Calculated properties

At the r²SCAN level, Mg2Ni6C in P4/mmm, No. 123 shows a states at the Fermi level per eV per atom of its element (Ni 3d) of 0.15 and a states at the Fermi level per eV per atom of its element (C 2p) of 0.063.
According to r²SCAN, Al2CS in I-42d, No. 122 has a lattice thermal conductivity along a at 300 K by the Boltzmann equation in r2SCAN of 62.20 W/(m K), a lattice thermal conductivity along b at 300 K by the Boltzmann equation in r2SCAN of 62.20 W/(m K), a lattice thermal conductivity along c at 300 K by the Boltzmann equation in r2SCAN of 69.46 W/(m K), a free path beyond which half of the heat is carried at 300 K by the Boltzmann equation in r2SCAN of 129.7 nm, a mean lattice thermal conductivity with one isotope of each element at 300 K by the Boltzmann equation in r2SCAN of 65.80 W/(m K) and a share of the heat-carrying phonons' scattering that is by four-phonon collisions at 300 K by the Boltzmann equation in r2SCAN of 5.3 %.
According to r2SCAN+rVV10, Y4BiTeSe2 in P2/m has a states at the Fermi level of 0.39 per eV per atom.
At the r2SCAN+rVV10 level, YNi2Ga2 in I4/mmm, No. 139 shows a density of 7.20 g/cm³, an energy above competing phases of 41 meV/atom, a cohesive energy of 4.63 eV/atom and a states at Fermi level of 0.54 per eV per atom.
At the PET-OMat-S+D3(BJ) (machine-learned potential) level, As2S2Se in R-3m, No. 166 (constrained to the Sb2S2Se lattice) shows a lowest optical phonon at the zone centre (negative if imaginary) of -128.9 cm⁻¹.
At the r²SCAN level, La4MgIr in F-43m, No. 216 shows a states at the Fermi level per eV per atom of its element (La 5d) of 0.90, a states at the Fermi level per eV per atom of its element (La 4f) of 0.076 and a states at the Fermi level per eV per atom of its element (Ir 5d) of 0.21.
At the r2SCAN+rVV10 level, K2SnSbH in P21/m, No. 11 shows a nearest neighbours (Sn–H) of 1.84 Å, a nearest neighbours (K–H) of 2.68 Å and a nearest neighbours (Sn–Sb) of 2.89 Å.
According to HSE06, the point defect Hg_i in MgHgS2 in P3m1, No. 156 (remark: further charges may be stable) has a transition level above valence band (+2/0) of 1.48 eV and a transition level below conduction band (+2/0) of 0.25 eV.
According to r2SCAN+rVV10, MgPu2Cl6 in C2/m, No. 12 has an energy above hull of 118 meV/atom, a cohesive energy of 4.10 eV/atom, a density of 5.11 g/cm³ and a formation energy with spin-orbit coupling of -2.158 eV/atom.
At the r2SCAN+U level, Mn2ZrF8 in I-4, No. 82 shows a distance to the next valence band of its spin of 0.00 eV.
According to r²SCAN, Mg2RhPt9 in P4/mmm, No. 123 has a resistivity times mean free path along worst axis of 22.7 ×10⁻¹⁶ Ω m².
At the r²SCAN level, Rb2TaF4 in Fmmm, No. 69 shows a density of states within about 0.4 eV of the Fermi level of 0.764 states/eV per atom.
According to r²SCAN, In3SbTe2 in Immm, No. 71 (under an applied pressure of 0.5 GPa) has a lattice constant a of 4.358 Å, a lattice constant b of 6.125 Å, a lattice constant c of 13.08 Å, a density of 6.864 g/cm³ and a mean distance to the nearest neighbour of 3.037 Å.
According to r2SCAN+rVV10, C6H6N10O10 in P21/c, No. 14 has an energy above hull of 642 meV/atom, a cohesive energy of 4.42 eV/atom and a density of 1.87 g/cm³.
At the DD-RSH-CAM level, the point defect Mg_Y in tetragonal YNbO4 in I41/a, No. 88 shows a transition level above valence band (+2/+1) of 1.63 eV, a transition level below conduction band (+2/+1) of 5.00 eV, a transition level above valence band (+1/-1) of 1.94 eV and a transition level below conduction band (+1/-1) of 4.69 eV.
At the r²SCAN level, NiPdAu5CdIn in P1 shows an energy of formation of -0.1 eV per atom.
At the r2SCAN+rVV10 with HSE06 band edges level, the point defect Mg_Al in MgAl2S4 in R-3m, No. 166 (under the most favorable growth conditions for the defect) (remark: further charges may be stable) shows a formation energy with Fermi level in mid gap of -0.22 eV.
At the HSE06 level, MgCd2Zn4O7 in Cm, No. 8 shows a lowest optical phonon at the zone centre (negative if imaginary) of 70.40 cm⁻¹.
At the r²SCAN level, Y2MgS3 in I4/mmm, No. 139 shows an absorption of a small sphere in water (400 to 700 nm) of 34 μm²/μm³ and an absorption of a small sphere in water (700 to 1350 nm) of 7.9 μm²/μm³.
At the r²SCAN level, Sr3SeO6 in P21/c shows a rms displacement at 298 K (Sr, a) of 0.089 Å, a rms displacement at 298 K (Sr, b) of 0.090 Å, a rms displacement at 298 K (Sr, c) of 0.088 Å, a rms displacement at 298 K (Se, a) of 0.060 Å, a rms displacement at 298 K (Se, b) of 0.061 Å and a rms displacement at 298 K (Se, c) of 0.059 Å.
According to r2SCAN+rVV10 shifted to the HSE06 gap, C19H14Cl2O3 in P21, No. 4 has an onset of direct absorption at 1 per μm of 4.44 eV, a calculated onset above band gap of 0.05 eV, an onset of direct absorption at 10 per μm of 4.54 eV, a direct absorption at 589 nm of 0.00 per μm and an efficiency of an ideal solar cell 0.5 μm thick by direct absorption of 0.0 %.
According to r2SCAN+rVV10, Bi2S3 in R-3c, No. 167 has an energy above hull of 62 meV/atom, a cohesive energy of 3.26 eV/atom, a density of 6.24 g/cm³ and a formation energy with spin-orbit coupling of -0.255 eV/atom. In experiments on Bi2S3 (Pnma), the cohesive energy is 1393.7 kJ/mol (298.15 K, enthalpy of atomisation at 298 K) and the formation enthalpy is -143.1 kJ/mol (298 K, tabulated standard enthalpy of formation). In experiments on Bi2S3 (bismuthinite, Pnma), the density is 6.78 g/cm³ (natural mineral).
According to r²SCAN, Sr3Pd3In8 in Immm has a width of hyperbolic range of 0.00 eV and a mean interband ε2 from 800 to 2500 nm of 33.
According to r2SCAN with spin–orbit coupling, holes in SrYScTe4 in P2/m (remark: The undoped crystal's own electrons and holes change the coefficient by 10 μV/K or more up to 10¹⁸ per cm³ at 600 K and up to 10¹⁹ at 900 K, and the second set's often at heavier doping and lower temperature too. Those values hang on the gap, and on giving electrons and holes the same relaxation time. r2SCAN usually makes a gap too narrow. HSE06 gives these bands a gap of 0.73 eV) has a highest power factor over relaxation time (300 K) of 2.8 ×10¹⁰ W/(m K² s), a highest power factor over relaxation time (600 K) of 9.4 ×10¹⁰ W/(m K² s) and a highest power factor over relaxation time (900 K) of 17 ×10¹⁰ W/(m K² s).